Calculated properties

According to PBEsol, chalcopyrite CuGaSe2 (I-42d) has an average volume per atom of 21.7 Å3/atom. In the lab, CuGaSe2 (I-42d) shows a volume of 21.76 Å³/atom (293 K, diffraction).
According to r²SCAN, cubic Tl2O3 has a L* (CIELAB colour) of 53, a CIE a* of 0.00, a b* of 1 and a C*ab of 1.
According to HSE06, Na2Li2TiSe4 (I-42m) has a calculated E_gap of 3.19 eV.
At the r2SCAN+rVV10 level, the MnGeTe3 bilayer (remark: this method failed a lab check: work of separation) shows a separation work of 0.329 J m⁻².
According to r2SCAN with HSE06 band edges, a potassium substitutional on barium (K_Ba) in Ruddlesden-Popper Ba2ZrO4 (Δμ at the growth limit of lowest defect ΔHf) has a charge-state +1 formation energy (EF at the VB maximum) of 0.68 eV, a charge-state 0 formation energy (EF at the VB maximum) of 1.01 eV and a charge-state -1 formation energy (EF at the VB maximum) of 1.85 eV.
According to r2SCAN with spin–orbit coupling, SrAg6F8 (R-3) (remark: The undoped crystal's own electrons and holes change the coefficient by 10 μV/K or more up to 10¹⁸ per cm³ at 600 K and up to 10¹⁹ at 900 K, and the second set's often at heavier doping and lower temperature too. Those values, of which some even have their sign reversed, hang on the gap, and on giving electrons and holes the same relaxation time. r2SCAN usually makes a gap too narrow. HSE06 gives these bands a gap of 2.39 eV; The holes are so heavy that they may hop rather than move in bands, which the calculation assumes) has an intrinsic carrier density at 900 K of 5.2e+17 cm^-3.
According to r2SCAN+rVV10, anti-Th3P4-type Nd4Sb3 has an average volume per atom of 30.2 Å3/atom. Measurements on it find a volume of 29.72 Å³/atom (diffraction).
According to PBEsol, Hf2Ti2VN5 (R-3m) has a ΔHf of -1.71 eV/atom.
According to r²SCAN, Cr2MnCo (Pmmm) has a ħω_p of 2.91 eV, a root mean square (RMS) electron velocity on the Fermi surface of 2.96 ×10⁵ m/s, a ρ·λ of 19.6 ×10⁻¹⁶ Ω m², a lowest free-carrier plasma energy of 2.57 eV, a largest intraband plasma frequency of 3.11 eV and a ρλ product along the best axis of 17.5 ×10⁻¹⁶ Ω m².
At the r²SCAN level, the (110) surface of MoFe3Al6Si2 (P4/mmm) shows a WF of 4.50 eV.
According to r2SCAN with HSE06 band edges, a lithium substitutional on magnesium (Li_Mg) in MgZnO2 (Pmc21) (remark: further charges may be stable) has an unpaired-spin count for q = 0 of 1 and an unpaired-spin count for q = -1 of 0.00.
At the r2SCAN+rVV10 level, InSb2Te4 (Cmcm) shows an unscreened Drude plasma energy of 2.72 eV, a lowest principal unscreened plasma frequency of 1.82 eV, a lowest bulk plasmon energy of 15.22 eV, a solar-weighted absorptance of an optically thick sample of 36 %, a visible light transmittance of a 10 nm film of 12 % and a hyperbolic bandwidth of 0.00 eV.
According to r²SCAN, Sc2MoO5 (P4/m) has a calculated E_gap of 0.67 eV.
According to PBEsol, MgFePdPt (Pmmm) (1/1 SL) has a mass density of 11.00 g/cm3, an average nearest-neighbor distance of 2.666 angstrom, a unit-cell parameter a of 3.555 angstrom, a b-axis length of 5.645 angstrom, a c lattice constant of 5.741 angstrom and a mean separation ⟨d⟩ between platinum and its 12 closest neighbors of 2.736 angstrom.
According to r2SCAN, against HSE06's band edges, interstitial As in La3YO6 (R-3) has a donor ionisation energy (EC − ED) of 2.45 eV, an acceptor ionization energy of 2.94 eV and a depth ΔE of the deepest defect level from the closer of Ec and Ev of 2.51 eV.
At the r2SCAN with HSE06 band edges level, ZnO(000-1) contacted by YIr2 (remark: this method failed its lab check) shows an n-type Schottky barrier height of -0.99 eV and a p-type Schottky barrier height of 3.49 eV.
According to r²SCAN, CsSi3O6(OH) (P212121) has an E_above_hull of 0.0 meV atom⁻¹, an E_coh per atom of 5.77 eV/atom and a mass density of 3.04 g/cm3.
According to Boltzmann equation in r2SCAN+rVV10, BeCl2 (P42/nmc) (temperature: 300) has a mean κ_lat at T = 300 K obtained by solving the phonon Boltzmann equation with r2SCAN force constants of 18.26 W/m-K, a lowest directional κL at 300 K (r2SCAN, phonon BTE) of 1.10 W/m-K, a mean fractional phonon linewidth ⟨Γ/ω⟩ at T = 300 K from vdW-corrected r²SCAN of 1.1 % and a fraction of the phonon thermal conductivity carried by interband tunneling at 300 K (r2SCAN BTE) of 1.00 %.
According to r2SCAN+rVV10, Rb2SrInSb2 (Ibam) has a N(EF) of 0.28 per eV per atom.
According to r²SCAN, B46C13 (P1) has an elastic modulus (E) of 520 GPa.
According to r²SCAN, LiGaSi (F-43m) has a frequency of the highest phonon mode of 401 cm⁻¹, a zone-center wavenumber νLO of the highest longitudinal mode of 349 cm⁻¹, a mean vibrational frequency of 256 cm⁻¹, a Debye temperature θD from the average phonon frequency of 491 K, a largest phonon band gap of 45 cm⁻¹ and an energy of zero-point lattice vibrations of 47.6 meV atom⁻¹.
According to PBEsol, Bi2S3 (P31c) ((0001) biaxial strain, ε∥ = +1.6%, ε⊥ = 0) has a hole effective mass (harmonic mean over directions) of 0.521 m_e, a strain energy per atom of 2.367 meV atom⁻¹ and an average in-plane stress (σxx + σyy)/2 (tensile > 0) of 0.993 GPa.
According to r2SCAN with HSE06 band edges, Li on Ca's site in CaMgSi (Pnma) has an acceptor ionization energy (0/−1) of 0.01 eV and a (0/−1) level's depth below the conduction band minimum of 0.29 eV.
According to r²SCAN, the (010) IrIn31Sb32 surface (Cm) has an adsorption energy of intact CH4 (r²SCAN) of -0.21 eV.
At the PBEsol level, K2ScInI4Br2 (P-1) shows a calculated E_gap of 1.78 eV.
According to PBEsol, Cd2CuZnO4 (P-42m) has a ΔHf of -0.91 eV/atom.
At the r²SCAN level, KNpVO6 (C2) shows an E_above_hull of 7 meV atom⁻¹, an E_coh per atom of 5.73 eV/atom, a mass density of 4.49 g/cm3 and a formation energy with SOC of -2.750 eV/atom.
According to r2SCAN+U+rVV10, Mo3I8 (P21/c) has a mass density of 5.55 g/cm3.
According to r²SCAN, Sc3Cu2Ga9 (Immm) has a calculated E_gap of 0.00 eV.
At the r²SCAN level, CaPtGaAl2 (I4mm) shows a Vzz(Ca) of 1.96 ×10²¹ V/m², a quadrupole asymmetry parameter for calcium of 0.00, a magnitude of the Ca quadrupole coupling constant of 1.94 MHz, a maximum calcium nuclear quadrupole resonance (NQR) frequency of 0.415 MHz, a Vzz(Ga) of -2.06 ×10²¹ V/m² and a quadrupole asymmetry parameter for gallium of 0.00.
According to r2SCAN+D3(BJ), rhombohedral S (under 0.5 GPa) has an average volume per atom of 22.3 Å3/atom. In experiments on S (R-3) at ambient pressure, the volume is 24.10 Å³/atom (diffraction).
According to r2SCAN+U, Li3V(HPO4)(PO4)(OH) (C2/m) has a n(O 2p) per atom summed over filled states of 5.1 and a normalized first moment of the occupied O 2p projected density of states about the VBM of -4.52 eV.